{"formula": "KScVCl₆", "sg": "P3̄1c", "xc": "r2SCAN+U+rVV10", "spacing between the uppermost valence band and the next one of like spin [eV]": 0.00, "energy offset to the valence-band maximum of the other spin channel [eV]": 2.39}
{"formula": "C₈H₁₂BrNO₃", "sg": "P1", "xc": "r2SCAN+rVV10 shifted to the HSE06 gap", "refractive index in the long-wavelength limit": 1.66, "ε_inf": 2.76, "refractive index at 589 nm": 1.69, "Δn(λ → ∞)": 0.161, "birefringence Δn at 589 nm": 0.189, "Abbe number": 36}
{"formula": "AgPbUS₄", "sg": "Imma", "xc": "r2SCAN+rVV10", "magnetization M [μB/atom]": 0.00}
{"formula": "Au₆Zn₂Ga", "sg": "C2/m", "xc": "r2SCAN", "perceptual lightness L*": 89, "CIELAB a* (+ red, − green)": 0.00, "b* (CIELAB color)": 7, "C*ab": 7}
{"formula": "CdMn₃Br₈", "sg": "R3̄m", "xc": "r2SCAN+U+rVV10", "mass-specific isochoric heat capacity at 298 K [J/(g K)]": 0.317}
{"formula": "La2Co2Cu", "sg": "Immm", "xc": "r2SCAN", "Drude plasma frequency [eV]": 2.59, "vF,rms [×10⁵ m/s]": 3.04, "ρλ [×10⁻¹⁶ Ω m²]": 23.9, "minimum plasma frequency [eV]": 2.15, "largest principal plasma frequency [eV]": 3.12, "ρλ along the most favorable axis [×10⁻¹⁶ Ω m²]": 15.9}
{"formula": "calcium dicarbide", "sg": "I4/mmm", "xc": "PBEsol", "atomic volume [Å3/atom]": 15.4, "lab value": "CaC2 (P-1): volume 16.32 Å³/atom (diffraction)"}
{"formula": "Sc₂IrAuC", "sg": "P4/mmm", "xc": "r2SCAN", "N(EF) [per eV per atom]": 0.26}